Computed values

Within r²SCAN+rVV10, Bi4GeTe7 in P-3m1 is found to have a net magnetization of 0.00 μB/atom.

Within rVV10, ordered Hf0.25Zr0.25Ti0.5S2 in P-1 is found to have a ΔEf of -1.55 eV atom⁻¹.

Within HSE06, the In_Sn defect in SnHgAg2Se2Te2 in Fmm2 (sublattice concentration 1/4) is found to have a mean density of states in a window of roughly ±0.4 eV centred on EF of 0.195 states/eV per atom.

Within r²SCAN+rVV10 shifted to the HSE06 gap, C4H14N16O2 in P-1 is found to have a long-wavelength index of refraction of 1.74, a high-frequency relative permittivity of 3.03, a refractive index at 589 nm of 1.78, a long-wavelength Δn of 0.451, a 589 nm birefringence of 0.502 and a Vd of 26.

Within HSE06, K4Au2SbAs in Amm2 is found to have a calculated bandgap of 1.51 eV.

Within r²SCAN+rVV10, NpInNaS4 in Imma is found to have an average atomic basin volume of sodium from Bader analysis of 10.0 Å^3, an average atomic basin volume of indium from Bader analysis of 15.4 Å^3, an average atomic basin volume of neptunium from Bader analysis of 19.5 Å^3 and an average atomic basin volume of sulfur from Bader analysis of 32.7 Å^3.

Within r2SCAN, LuYLi6P4 in C2/m (cell parameters taken from Li6YLuAs4) is found to have a softest optical mode frequency at q = 0 (negative if unstable) of 77.49 cm⁻¹.

Within r²SCAN+rVV10, BiY2K3S6 in C2/m is found to have an electron effective mass for density of states calculations of 1.5 m0, an electron effective density of states (Nc) at 300 K of 4.4e+19 cm^-3, an energy difference between the first and second conduction bands of 0.33 eV, a mh* of 1.7 m0, an effective hole mass for density of states calculations of 7.3 m0 and a 300 K effective density of valence-band states NV of 4.9e+20 cm^-3.

ordered Cs0.5Rb0.5SbS0.5Te1.5 in P1 was studied in AK13, where its mean electronic dielectric constant ε∞ equals 5.162 and its static refractive index n(0) averaged over directions equals 2.272.

ordered HfGe0.5Si0.5O4 in Cmm2 was studied in HSE06+BSE, where its ground-state direct-exciton binding energy equals 0.571 eV and its refractive index at 589 nm including excitonic effects equals 2.042.

Within TM, the Li_Cu defect (next to 4 Ag and 8 Al) in Al12Cu3Ag in Fmmm (sublattice concentration 1/6) is found to have a mean density of states in a window of roughly ±0.4 eV centred on EF of 0.297 states/eV per atom.

CdFe2I6Cl2 in P-3 was studied in r²SCAN+U+rVV10, where its absolute local spin moment on Fe including SOC equals 3.69 μB and its absolute local spin moment on Cl including SOC equals 0.18 μB.

Within r²SCAN+D4, MgK2H3F in Immm is found to have a softest optical mode frequency at q = 0 (negative if unstable) of 114.9 cm⁻¹, a mean electronic dielectric constant ε∞ of 2.627 and a static refractive index n(0) averaged over directions of 1.621.

Zn2PdMgLa in Imm2 was studied in r2SCAN, where its mean net atomic charge of La from Bader analysis equals 1.48 e, its mean net atomic charge of Mg from Bader analysis equals 1.47 e, its mean net atomic charge of Pd from Bader analysis equals -1.53 e and its mean net atomic charge of Zn from Bader analysis equals -0.71 e.

GaNi2SbO6 in R3 was studied in r²SCAN+U, where its 300 K effective density of valence-band states NV equals 1.2e+21 cm^-3, its E(VB) − E(VB−1) in the spin channel of the valence-band maximum equals 0.00 eV and its depth of the opposite-spin valence-band top below the VBM equals 0.04 eV.

Within r2SCAN, the Mg_Hf-H_i associate in ferroelectric orthorhombic hafnium dioxide is found to have a metastable trap level Et − Ev (−1/0) of 0.22 eV, a metastable trap level Et − Ev (−2/−1) of 4.96 eV and a metastable trap level Et − Ev (−3/−2) of 2.40 eV.

Al3PtTa2 in P63/mmc was studied in r2SCAN, where its rigidity modulus equals 120 GPa, its Young's modulus equals 299 GPa, its Poisson ratio equals 0.24, its theoretical density equals 11.5 g/cm3, its bulk modulus B equals 192 GPa and its universal anisotropy equals 0.01.

SrMg4Pt2 in P42/mnm was studied in r2SCAN, where its NN Mg–Pt separation equals 2.72 angstrom and its NN Sr–Pt separation equals 3.22 angstrom.

Heusler SnTiNi2 was studied in PBEsol, where its volume equals 13.8 Å3/atom. In the lab, it shows a volume of 14.11 Å³/atom (diffraction).

TiUCrO6 in P312 (wavelength: 193) was studied in HSE06 with independent particles, where its α at 193 nm based on the HSE06 electronic structure equals 78.14 per μm, its ε∞ (HSE06-IPA) equals 4.97 and its Abbe value based on the HSE06 electronic structure equals 20.7.

Within r2SCAN, Al2Ga5V5 in C2/m is found to have a mean net atomic charge of V from Bader analysis of 0.48 e, a mean net atomic charge of Ga from Bader analysis of -0.69 e and a mean net atomic charge of Al from Bader analysis of 0.52 e.

Within r²SCAN+U, PuTlBr5 in C2/c is found to have a hull distance of 70 meV per atom and a theoretical density of 5.19 g/cm3.

Within r2SCAN, Y4C5 in Pbam is found to have a calculated bandgap of 0.00 eV.

Within r2SCAN, Sc2Cu2Sr3O5S2(103) in I4/mmm (terminated by half a plane of Sr, with S beneath) is found to have an out-of-plane displacement of outer strontium atoms (positive away from the slab centre) of -0.49 angstrom.